Simulation summary

CuBe2BS4 (I-42m) by hybrid DFT (HSE06) → computed band-gap energy 3.4 eV
B2 AlPt by DFT (PBEsol) → computed band-gap energy 0.0 eV [experiment: AlPt (cubic chiral B20 (FeSi type), P213): band gap = 0 eV (metallic, no gap)]
AuCs (Pm-3m), under 1.5 GPa pressure by LDA+SOC → computed band-gap energy 0.4 eV [experiment: AuCs (Pm-3m) at ambient pressure: optical gap = 2.6 eV (optical absorption)]
ordered In₀.₅Ga₀.₅P (P3m1), (0001) biaxial strain, ε = -1.6% by WC+SOC → computed band-gap energy 0.7 eV [experiment: unstrained In0.5Ga0.5P (phase not stated): band gap = 1.86 eV (lattice-matched to GaAs; varies with ordering)]
hafnon (HfO₄Si) by DFT (PBE) → computed band-gap energy 5.4 eV [experiment: HfO4Si (amorphous): band gap = 6.0 eV]
Cu₄Ti₂Zn (R-3m) by DFT (r2SCAN) → computed band-gap energy 0.0 eV
Na2AgSb (Cmcm) by hybrid DFT (HSE06) → computed band-gap energy 1.1 eV
LiMn2F6 (C2) by DFT (r2SCAN) → computed band-gap energy 0.7 eV